DFT results

Compound & Symmetry & Case & Method & Remark & Result & experiment \\
\hline
Na2CuF6 & P21/c, no. 14 & - & DFT-r2SCAN & - & calculated Eg (direct) 0.55 eV & - \\
BaPbAl4Se4Te4 & C222, no. 21 & - & PET-MAD-S 1.6 (machine-learned potential) & - & V/N 32 A^3/atom & - \\
Ba4GeP & P4/mmm, no. 123 & - & HSEsol & - & near-Fermi-level density of states (DOS, window half-width ≈ 0.4 eV) 0.464 states/eV per atom & - \\
Y3Co3In & Cmcm, no. 63 & Ga at the In position, 1 in 6 & DFT-r2SCAN & - & lattice constant a 4.301 Å; b-axis lattice constant 10.11 Å; lattice constant c 13.01 Å; average nearest-neighbor distance at the 4-coordinate dopant site 2.451 Å; lattice volume change on a per-atom basis -0.667 % & - \\
In3PAsSb & Pm & -1.2% uniaxial strain along [100] & WC & - & calculated band gap Eg 0.0 eV & - \\
Ti4Ru2NiAl9 & P4mm & - & DFT-HSE06 & - & near-Fermi-level density of states (DOS, window half-width ≈ 0.4 eV) 0.491 states/eV per atom & - \\
Li2ZnBr4 & Pnma & - & DFT-r2SCAN & - & distance to the convex hull 3 meV atom⁻¹; atomisation energy per atom 2.86 eV/atom; mass per unit volume 3.82 g/cm^3 & - \\
CaGe2O5 & Pbam & (010) surface, ending in half a plane of Ge2O2 over O, from the bulk band edges & DFT-HSE06 & - & surface electron affinity χ 4.3 eV & - \\
Nd2YTaN4 & C2/c, no. 15 & - & DFT-r2SCAN & - & formation energy with respect to competing phases 40 meV atom⁻¹; density of states at the Fermi energy 0.23 per eV per atom & - \\
cubic RbCl(100)/tetragonal BaO2(001) junction & - & - & r2SCAN+rVV10 & - & interfacial work of separation 0.30 J/m2; d_min (film–substrate) 2.72 Å; interface dipole barrier -0.12 eV & - \\
HfAuIn & I4/mmm, no. 139 & - & DFT-r2SCAN & - & distance between nearest indium atoms 2.80 Å; first-neighbor distance r(Hf–Au) 2.87 Å & - \\
η-AuSn4 & Ccce, no. 68 & +2% uniaxial strain along [010] & DFT-PBEsol & - & V/N 25 A^3/atom & unstrained AuSn4 (Aea2): volume = 24.84 Å³/atom (diffraction) \\
baddeleyite-type HfO2 & - & defect pair of Sn at the Hf position and Ta at the Hf position & PBE0 & some electrons of Sn_Hf–Ta_Hf(-2) may be the host's own & (-/2-) CTL above the VBM 5.38 eV & - \\
Ra2YbTaO6 & Fm-3m, no. 225 & - & DFT-HSE06 & - & calculated Eg (direct) 4.76 eV & - \\
chalcopyrite CuBS2 & - & Si at the B position, in the growth that favours it most & r2SCAN with HSE06 band edges & - & defect formation enthalpy with the Fermi energy at midgap 1.56 eV & - \\
CaLa3Au2 & Pmc21, no. 26 & - & DFT-r2SCAN & - & (ρλ)_max (worst transport axis) 31.0 ×10⁻¹⁶ Ω m² & - \\
Ca2Ir2Si2B & C2/m, no. 12 & - & DFT-r2SCAN & - & principal EFG component Vzz at the Ca site -0.77 ×10²¹ V/m²; EFG asymmetry parameter η at the Ca site 0.57; magnitude of CQ(Ca) 0.761 MHz; highest Ca NQR frequency 0.158 MHz; principal EFG component Vzz at the Si site 3.31 ×10²¹ V/m²; EFG asymmetry parameter η at the Si site 0.73 & - \\
Na2Li2ZnTeO6 & C2, no. 5 & - & DFT-r2SCAN & - & distance to the convex hull 0.0 meV atom⁻¹; atomisation energy per atom 3.96 eV/atom; mass per unit volume 4.60 g/cm^3; formation energy E_f calculated with spin–orbit coupling (SOC) -1.779 eV/atom & - \\
non-crystalline O62.5Al25Si12.5 & - & F at the O position & DFT-HSE06 & this method missed its lab check; a learned potential made the glass; HSE06 spreads holes too much in silica; only 3 of 6 sites gave a value & σ[ε_vert(0→+1) − E_VBM] over sites 0.37 eV; σ[ε_vert(0→-1) − E_VBM] over sites 0.42 eV & - \\
Zr2Ti3Bi2 & C2/m, no. 12 & - & DFT-r2SCAN & - & calculated energy gap including spin-orbit interaction 0.00 eV & - \\
RaLuCuSe3 & Cmcm, no. 63 & - & r2SCAN+rVV10 & - & mean atoms-in-molecules (AIM) charge on Ra 1.49 e; mean atoms-in-molecules (AIM) charge on Lu 1.91 e; mean atoms-in-molecules (AIM) charge on Cu 0.31 e; mean atoms-in-molecules (AIM) charge on Se -1.23 e & - \\
ZrAgZn & C2/m, no. 12 & - & DFT-r2SCAN & - & optical reflectivity R at 450 nm 53 %; optical reflectivity R at 550 nm 55 %; optical reflectivity R at 633 nm 57 %; optical reflectivity R at 650 nm 58 % & - \\
double perovskite Mn2CrSbO6 & - & - & DFT-HSE06 & - & calculated Eg (direct) 3.65 eV; calculated energy gap including spin-orbit interaction 3.54 eV & - \\
L10 VRh & - & Ni at the Rh position, 1 in 16 & BEEF-vdW & doubtful: it includes the strain energy of another functional's geometry & substitutional energy 0.4 eV & - \\
Hg3SbAsS3 & P21/c & - & r2SCAN+rVV10 shifted to the HSE06 gap & - & calculated E_onset − Eg 0.36 eV; threshold energy for direct absorption of 10 per micrometer 2.66 eV; linear absorption coefficient (direct transitions, 589 nm) 0.17 per μm; ideal solar conversion efficiency of a 0.5 micron thick PV cell without phonon-assisted absorption 15.0 % & - \\
Sr6YGa(BO3)6 & R-3, no. 148 & at 300 K & DFT-r2SCAN & - & lattice thermal conductivity along the a axis 2.1 W m-1 K-1; b-direction phonon thermal conductivity kph 2.1 W m-1 K-1; lattice part of the thermal conductivity along c 2.4 W m-1 K-1 & - \\
Cu2AsPO7 & Cm, no. 8 & - & r2SCAN and HSE06 & signs depend on the cell's orientation & piezoelectric constant e11 -0.16 C/m²; piezoelectric constant e12 -0.15 C/m²; piezoelectric constant e13 -0.02 C/m²; piezoelectric constant e15 -0.04 C/m²; piezoelectric constant e24 -0.06 C/m²; piezoelectric constant e26 -0.15 C/m² & - \\
BaSrCd2Bi2H2 & P4mm, no. 99 & 1 + 1 superlattice & M08-SO & - & calculated band gap Eg 2.6 eV & - \\
Y2SiTe & I41/amd & temperature: 300, grain: 50 & Boltzmann equation in r2SCAN & without scattering by electrons; metallic, and in good metals electrons carry most of the heat; the lattice part leaves out scattering by electrons, so may be too high & Tr(κL)/3 at 300 K from DFT (r2SCAN) and the Boltzmann transport equation 11.44 W m-1 K-1; lowest directional κL at 300 K (r2SCAN, phonon BTE) 8.79 W m-1 K-1; κL,max/κL,min at 300 K (r2SCAN, BTE) 1.45; r2SCAN orientationally averaged lattice thermal conductivity κ_lat for 50 nm grains at 300 K 6 W m-1 K-1 & - \\
α-Na2B4O7 & P-1 & - & vdW-DF3-opt2 & - & E_form -2.5 eV/atom & formation enthalpy = -786.4 kcal/mol (β, triclinic) \\
C18H28FeN14O2Se2 & P-1, no. 2 & - & r2SCAN+rVV10 shifted to the HSE06 gap & - & long-wavelength index of refraction 1.77; electronic contribution to the dielectric constant 3.12; index of refraction n for 589 nm light 1.80; optical birefringence (λ → ∞) 0.217; birefringence at 589 nm 0.243; reciprocal dispersive power 27 & - \\
Sc2HfZrO & P4/mmm, no. 123 & - & DFT-r2SCAN & - & wavelength of the reflectance dip 420 nm; reflectance at the dip 50 % & - \\